DFT results

## KLiPdCl6 (P312, No. 149), (11-20) in-plane biaxial strain of -2.4%
r2SCAN+D3(BJ) results
atomic volume: 25.2 Å³ per atom

## IrIn2 (C2/m, No. 12), (001) in-plane biaxial strain of +3%
DFT (PBEsol) results
atomic volume: 20.3 Å³ per atom

## Zr3S (Cmcm, No. 63)
r2SCAN meta-GGA results
atomic volume: 19.6 Å³ per atom

## C6H18I6N2Pb (P21/c, No. 14)
r2SCAN+rVV10 results
atomic volume: 15.8 Å³ per atom
experiment: volume = 16.12 Å³/atom (173 K, diffraction)

## Ba2Pt6GaGe (R-3m, No. 166)
r2SCAN meta-GGA results
atomic volume: 21.9 Å³ per atom

## HfFeGe (Pnma)
r2SCAN meta-GGA results
atomic volume: 15.7 Å³ per atom

## La3YSc4O12 (Pm, No. 6)
HSE06 hybrid DFT results
atomic volume: 13.0 Å³ per atom

## CrRh2 (I4/mmm, No. 139)
r2SCAN meta-GGA results
atomic volume: 13.0 Å³ per atom

## A15 V3Au, (001) in-plane biaxial strain of +1.2%
HSE06 hybrid DFT results
atomic volume: 14.3 Å³ per atom
experiment: unstrained V3Au (Pm-3m): volume = 15.57 Å³/atom (diffraction)

## Ta3WS6 (R3, No. 146), ε_[11-20] = +1.6%, uniaxial
PET-MAD-S 1.6 (machine-learned potential) results
atomic volume: 17.5 Å³ per atom

## PdBi2 (Fm-3m, No. 225)
DFT (PBEsol) results
atomic volume: 25.6 Å³ per atom
experiment: PdBi2 (I4/mmm): volume = 24.46 Å³/atom (diffraction)

## BaLaGa (P4/nmm, No. 129)
r2SCAN+rVV10 results
atomic volume: 36.1 Å³ per atom

## wurtzite magnesium telluride
DFT (PBEsol) results
atomic volume: 33.4 Å³ per atom
experiment: volume = 32.42 Å³/atom (diffraction)

## CsTaB2O6 (Pmn21, No. 31)
r2SCAN meta-GGA results
atomic volume: 14.6 Å³ per atom
experiment: volume = 14.41 Å³/atom (diffraction)

## Pt7LiCu4 (Pmm2, No. 25)
DFT (PBEsol) results
atomic volume: 13.7 Å³ per atom

## YRuSi (P4/nmm, No. 129)
OFR2 results
atomic volume: 18.9 Å³ per atom

## CsScS2 (R-3m, No. 166)
r2SCAN+rVV10 results
atomic volume: 25.5 Å³ per atom

## beta-ferric molybdate
r2SCAN+U results
atomic volume: 16.6 Å³ per atom

## CrPt2Ag (P4/mmm, No. 123)
SevenNet-l3i5 (machine-learned potential) results
atomic volume: 15.6 Å³ per atom

## Ca5RhAg4 (P4/mmm, No. 123)
r2SCAN meta-GGA results
atomic volume: 23.8 Å³ per atom

## Pt5Ga (P-1)
DFT (PBEsol) results
atomic volume: 14.9 Å³ per atom

## Pd2HfGe2 (I4/mmm)
DFT (PBEsol) results
atomic volume: 16.5 Å³ per atom

## Cs5P5Se12 (P-4)
r2SCAN+rVV10 results
atomic volume: 32.9 Å³ per atom
experiment: volume = 33.46 Å³/atom (292 K, diffraction)

## Ca2Pd3Si (R-3m, No. 166), (11-20) in-plane biaxial strain of -1%
HSE06 hybrid DFT results
atomic volume: 18.1 Å³ per atom

## La3Ga2Si (Pnma, No. 62)
r2SCAN meta-GGA results
atomic volume: 28.0 Å³ per atom

## ordered Cs0.4Rb0.6H (C2/m, No. 12)
r2SCAN+rVV10 results
atomic volume: 28.5 Å³ per atom

## Ba2CaSb2 (P-3m1, No. 164)
DFT (PBEsol) results
atomic volume: 39.5 Å³ per atom

## B2Al3P5 (R3m, No. 160)
r2SCAN meta-GGA results
atomic volume: 16.9 Å³ per atom

## Ta2V2CrRh (Pm, No. 6)
PET-OMat-S (machine-learned potential) results
atomic volume: 14.8 Å³ per atom

## C13H15Fe2O6PS2 (P-1)
r2SCAN+rVV10 results
atomic volume: 10.7 Å³ per atom

## ordered CaTiSn0.5Si0.5O5 (C2, No. 5), (010) in-plane biaxial strain of +0.75%
DFT (PBEsol) results
atomic volume: 12.4 Å³ per atom

## Mg3Se2Te (P3m1, No. 156)
DFT (PBEsol) results
atomic volume: 28.4 Å³ per atom